Simulation summary

r²SCAN+U+rVV10 gives Sr4ZnCrO4(CO3)2 (space group C2) a formation energy per atom of -2.5 eV/atom.

GW (G₀W₀@PBE) gives rock-salt BaS (space group Fm-3m) (biaxially strained by +1% in the (001) plane) a calculated minimum vertical band gap of 3.656 eV. Measurements on unstrained BaS (NaCl type, Fm-3m) find a smallest direct gap of 3.94 eV (single crystal, 2 K, direct gap at X point).

DFT-r2SCAN gives ZrTiAl6 (space group Fm-3m) a theoretical density of 3.83 g cm⁻³, a ΔE vs. competing phases of 43 meV/atom, an atomization energy per atom of 4.43 eV/atom and a density of states at the Fermi energy of 0.50 per eV per atom.

r²SCAN+U predicts that Mo7O(P2O7)6 (space group Amm2) has a formation energy per atom of -2.3 eV/atom.

DFT-r2SCAN predicts that BiIrSe (bismuth iridium selenide) (space group P2_13) has a theoretical density of 12.49 g cm⁻³, a ΔE vs. competing phases of -73 meV/atom and an atomization energy per atom of 4.30 eV/atom. In the lab, it shows a density of 12.82 g/cm³ (pyrite type, 298 K, ordered, X-ray density).

DFT-PBEsol gives LiMgN (space group F-43m) (remark: without LO-TO splitting) a highest Γ-point phonon frequency of 492 cm-1.

DFT-PBEsol gives CdHgTe2 (cadmium mercury telluride) (space group P-4m2) a bulk modulus K of 42 GPa.

DFT-PBEsol predicts that the Lu-Ni-Pd compound Lu2NiPd (space group Pmma) has a calculated bandgap energy of 0.0 eV.

EAM (force field) predicts that the Ta-W-Mo compound TaW2Mo3 (space group Pm) has a G_VRH of 123.2 GPa and a Young's modulus (Voigt–Reuss–Hill average) of 320.8 GPa.

r²SCAN+rVV10 gives Ca5Sb2Te3Cl10 (space group P-3m1) a calculated bandgap energy of 0.9 eV.

PET-OMAD-S (machine-learned potential) gives AlB2-type ZrB2 (space group P6/mmm) (at 7.5 GPa) a bulk modulus K of 243 GPa. In experiments on ZrB2 (P6/mmm) at ambient pressure, the bulk modulus is 240.1 GPa (single crystal, 300 K, rectangular parallelepiped resonance).

WC gives zinc-blende GaAs (uniaxial strain ∥ [110]: +2.4%, transverse dimensions constant) (remark: doubtful: the gap is so narrow that the bands may be crossed or inverted) a calculated bandgap energy of 0.1 eV. Measurements on unstrained GaAs (F-43m) find a band gap of 1.42 eV (296 K, photoluminescence peak).

DFT-r2SCAN gives Be2H2O (space group I-4m2) a theoretical density of 1.50 g cm⁻³ and an atomization energy per atom of 4.18 eV/atom.

DFT-r2SCAN predicts that the Sr-Rh-Cu compound SrRhCu4 (space group Cmmm) has a calculated bandgap energy of 0.0 eV.

DFT-r2SCAN gives elpasolite Rb2NaFeF6 a theoretical density of 4.02 g cm⁻³, a ΔE vs. competing phases of -47 meV/atom and an atomization energy per atom of 4.21 eV/atom.

DFT-HSE06 predicts that Rb4Ge9 (space group I4mm) has a calculated bandgap energy of 1.8 eV.

rSCAN gives Y2SSe2 (space group P-6m2) (lattice parameters set to La2SSe2 values) a calculated minimum vertical band gap of 1.930 eV.

DFT-HSE06 gives LiNi2FeO4 (lithium nickel iron oxide) (space group P2/m) a volume per atom of 9 Å³/atom.

DFT-r2SCAN predicts that Ba2LaTaO6 (space group R-3) has an electron effective mass of 0.93 m_e.

vdW-DF-cx predicts that InAlNSb (space group R3m) (lattice parameters set to InGaNSb values) (remark: doubtful) has an average Fermi velocity of 4.142 10⁵ m/s.

DFT-PBEsol predicts that Nb (space group Im-3m) (at 6 gigapascals) has a volume per atom of 17 Å³/atom. Measurements on Nb (Im-3m) at ambient pressure find a volume of 17.98 Å³/atom (diffraction).

DFT-PBE gives Mo2Al3 (space group I4/mmm) (on the lattice of Ru2Al3) a DOS near EF (about ±0.2 eV) of 0.763 states/eV per atom.

GFN1-xTB (tight binding) gives B3N2As (space group I-4m2) (biaxially strained by +0.8% in the (001) plane) a volume per atom of 8 Å³/atom.

DFT-r2SCAN predicts that the Zr-Ir-Ga compound ZrIrGa2 (space group Cmcm) has a bulk modulus K of 162 GPa.

r²SCAN+U predicts that distorted infinite-layer CaFeO2 has a net magnetization of 0.0 μB/atom.

DFT-r2SCAN predicts that Rh6Ga3Si (space group Pmn21) has a volume per atom of 14 Å³/atom.

r²SCAN+U predicts that TlNiCl3 (thallium nickel chloride) (space group Pm-3m) has a calculated bandgap energy of 2.4 eV.

PET-MAD-S 1.6 (machine-learned potential) predicts that Cd3ZnS2TeSe (space group Pm) (2 + 2 superlattice) has a volume per atom of 27 Å³/atom.

DFT (LDA) predicts that CdZnSn2O6 (cadmium zinc tin oxide) (space group R3) ((0001)-plane biaxial strain: -2.4%, cell clamped out of plane) has an electron effective mass of 0.18 m_e.

DFT-r2SCAN gives the Sr-Rh compound Sr4Rh3 (space group I-43d) a theoretical density of 5.81 g cm⁻³, a ΔE vs. competing phases of 246 meV/atom, an atomization energy per atom of 3.34 eV/atom and a density of states at the Fermi energy of 1.06 per eV per atom.

r²SCAN+rVV10 gives SnBrF (space group P2_1) a volume per atom of 23 Å³/atom.

r²SCAN+U+rVV10 gives Rb2LiMoCl6 (rubidium lithium molybdenum chloride) (space group Fm-3m) a calculated minimum direct band gap of 3.40 eV.